Simulation summary

Formula & Space group & Functional & Result & expt. \\
\hline
NbIr3 & Pm-3m & PBE & elastic constant C44 246.7 GPa; Poisson's ratio (Hill average) 0.235; longitudinal speed of sound in a polycrystal 5.643 km/s; transverse speed of sound in a polycrystal 3.320 km/s; elastic Debye temperature 443.8 K & - \\
ordered Ta$_{0.5}$Nb$_{0.5}$ & Pm-3m, No. 221 & PW91 & elastic constant C44 41.71 GPa; Drude plasma energy (mean over directions) 8.864 eV; resistivity times mean free path, ρλ (mean over directions) 4.087 10⁻¹⁶ Ω m²; Poisson's ratio (Hill average) 0.385; longitudinal speed of sound in a polycrystal 4.460 km/s; transverse speed of sound in a polycrystal 1.930 km/s & - \\
C40 VSi2 & P6222 & PET-OMAD-S (machine-learned potential) & elastic constant C44 124.7 GPa; Poisson's ratio (Hill average) 0.190; longitudinal speed of sound in a polycrystal 8.694 km/s; transverse speed of sound in a polycrystal 5.379 km/s; elastic Debye temperature 762.1 K & C44 135.7 GPa (experimental value quoted from Chu et al. 1996), Poisson's ratio 0.158 (single crystal, Hill average of measured single-crystal elastic constants), longitudinal speed of sound 8.757 km/s (ultrasonic), transverse speed of sound 5.535 km/s (ultrasonic), Debye temperature 660 K (calorimetric, low-temperature specific heat) \\
Ti3Ru2Al & P4/mmm & PET-OMat-S (machine-learned potential) & elastic constant C44 82.20 GPa; Poisson's ratio (Hill average) 0.313; longitudinal speed of sound in a polycrystal 6.124 km/s; transverse speed of sound in a polycrystal 3.194 km/s; elastic Debye temperature 430.7 K & - \\
WMoCuAl$_5$ & P4/mmm, No. 123 & MACE-MPA-0 (machine-learned potential) & elastic constant C44 104.9 GPa; Poisson's ratio (Hill average) 0.306; longitudinal speed of sound in a polycrystal 6.290 km/s; transverse speed of sound in a polycrystal 3.326 km/s; elastic Debye temperature 456.1 K & - \\
LiPdGa$_2$ & Fm-3m, No. 225 & PBEsol & elastic constant C44 70.95 GPa; Poisson's ratio (Hill average) 0.349 & - \\
CsCl-type MgAu & - & PBEsol & elastic constant C44 58.60 GPa; Poisson's ratio (Hill average) 0.341; longitudinal speed of sound in a polycrystal 3.595 km/s; transverse speed of sound in a polycrystal 1.765 km/s; elastic Debye temperature 228.2 K & - \\
ThCo$_2$Si$_2$ & I4/mmm, No. 139 & MACE-MPA-0 (machine-learned potential) & elastic constant C44 89.70 GPa; Poisson's ratio (Hill average) 0.272; longitudinal speed of sound in a polycrystal 5.471 km/s; transverse speed of sound in a polycrystal 3.064 km/s; elastic Debye temperature 406.2 K & - \\